Simulation summary

Zr₃Ni₂PtZn₃ (P6̄2m, hexagonal) by r2SCAN meta-GGA -> states at the Fermi level per eV per atom of its element (Zr 4d) 0.93, states at the Fermi level per eV per atom of its element (Ni 3d) 0.38, states at the Fermi level per eV per atom of its element (Pt 5d) 0.18, states at the Fermi level per eV per atom of its element (Zn 3d) 0.012
PtAu₂Sb₆ (P3̄1m, trigonal) by r²SCAN+rVV10 -> plasma frequency 4.23 eV, rms Fermi velocity 6.61 ×10⁵ m/s, resistivity times mean free path 19.7 ×10⁻¹⁶ Ω m², lowest plasma frequency 4.02 eV, highest plasma frequency 4.34 eV, resistivity times mean free path along best axis 18.9 ×10⁻¹⁶ Ω m²
YNb₂Co₂ (I4/mmm, tetragonal) by r2SCAN meta-GGA -> volume 17.8 Å³ per atom
film of bcc W(100) on rhombohedral AgScO₂(011̄2) by r²SCAN+rVV10 -> shortest distance across 2.03 Å, interface dipole 0.731 eV
Bi₂FeInO₆ (R3, rhombohedral) by r²SCAN+U -> mean spins with what they induce (Fe) 5 μB
TaNbAl₆ (P4/mmm, tetragonal) by r2SCAN meta-GGA -> states at the Fermi level 0.14 per eV per atom
C₈H₁₄O₅ (P2₁, monoclinic) by r²SCAN+rVV10 -> calculated least direct gap 5.75 eV
AgIn3P2Se2 (P-4m2) by r2SCAN meta-GGA -> band gap's slope at 300 K -0.02 meV/K, band gap's zero point shift -45 meV, band gap's shift at 300 K -30 meV, band gap's change from 0 to 300 K 15 meV, mean electronic permittivity 9.10
Sc₃MgO (Pm3̄m, cubic) by r2SCAN meta-GGA -> resistivity at 300 K of a square wire 8 nm wide in r2SCAN, with any correction for spin-orbit coupling 57.1 μΩ cm, Drude lifetime of the electrons at 300 K in r2SCAN, with any correction for spin-orbit coupling 21.7 fs, phonon-limited resistivity at 77 K by Ziman's formula in r2SCAN, with any correction for spin-orbit coupling 2.42 μΩ cm, plasma energy in r2SCAN, with any correction for spin-orbit coupling 2.84 eV, rise of the phonon-limited resistivity with temperature at 300 K 0.403 % per K, ratio of the highest to the lowest resistivity by direction in r2SCAN, with any correction for spin-orbit coupling 1.00
RhV₃O₉ (C2/c, monoclinic) by r2SCAN meta-GGA (remark: without LO-TO splitting) -> highest zone-center phonon frequency 988 cm⁻¹
RuPt₂AgRh₄ (R3̄m, rhombohedral) by DFT (PBEsol) -> formation energy 0.36 eV per atom
La₂MgNi₂Al₃ (Cm, monoclinic) by r2SCAN meta-GGA -> shear modulus 31.2 GPa, Young's modulus 80.9 GPa, Poisson ratio 0.30, density 5.12 g/cm³, hydrostatic bulk modulus 61.9 GPa, universal anisotropy index 1.8
Ca2InSn (Fm-3m) by r2SCAN meta-GGA -> nearest neighbours (Ca–In) 3.33 Å, nearest neighbours (Ca–Sn) 3.33 Å
LaMnSi₂ (P2₁/m, monoclinic) by r2SCAN meta-GGA -> nearest neighbours (Mn–Si) 2.40 Å, nearest neighbours (Si–Si) 2.45 Å, nearest neighbours (La–Si) 3.08 Å
Cd4BeSe5 (I-4), interstitial Be, in the growth that favours it most by r²SCAN+rVV10 with HSE06 band edges (remark: further charges may be stable) -> formation energy with Fermi level at valence band top (charge +2) -0.88 eV, formation energy with Fermi level at valence band top (charge +1) 1.01 eV, formation energy with Fermi level at valence band top (charge 0) 2.97 eV
LiPb₂NpTe₄ (P2/m, monoclinic) by r²SCAN+rVV10 -> net magnetic moment 0.50 μB per atom
Zn₄CoO₅ (P3m1, trigonal) by r²SCAN+U -> calculated band gap 0.97 eV [experiment: Zn0.8Co0.2O (alloy, wurtzite, P63mc): band gap = 3.17 eV (nanostructure, UV-Vis absorption)]
Cs₃AuSe (P2₁/m, monoclinic) by r²SCAN+rVV10 -> energy above hull 16 meV/atom, cohesive energy 2.67 eV/atom, density 5.47 g/cm³, formation energy with spin-orbit coupling -0.891 eV/atom
Ce₃Ga₃Ge₂O₁₀S₃ (P6̄2c, hexagonal) by PBE+D3 -> spin moment of Ce 0.92 μB
Rb3LaAc2S6 (C2/m) by r²SCAN+rVV10 -> nearest neighbours (La–S) 2.92 Å, nearest neighbours (Ac–S) 2.99 Å, nearest neighbours (Rb–S) 3.36 Å
ZnAl₂SiO₆ (C2/c, monoclinic), for T = 600 K by r2SCAN meta-GGA -> median speed (heat carriers along the best direction) 2.8 km/s, median lifetime (heat carriers along the best direction) 2.9 ps
α-Sr₃(PO₄)₂ (R3̄m, rhombohedral) by r2SCAN meta-GGA -> thermal pressure at 300 K (a) 4.4 MPa/K, thermal pressure at 300 K (b) 4.4 MPa/K, thermal pressure at 300 K (c) 4.1 MPa/K
cassiterite (SnO₂), Ni_Sn center by HSE06 hybrid DFT -> transition level above valence band (-1/-2) 1.91 eV, transition level below conduction band (-1/-2) 0.93 eV
BaNiGa₃ (I4mm, tetragonal) by r2SCAN meta-GGA -> reflectance (450 nm) 48 %, reflectance (550 nm) 52 %, reflectance (633 nm) 59 %, reflectance (650 nm) 61 %